DFT results

Within r²SCAN+rVV10, Ba2MnS3 (Pnma, No. 62) is found to have an atomic volume of 27 Å³ per atom. In the lab, it shows a volume of 27.35 Å³/atom (25 K, diffraction).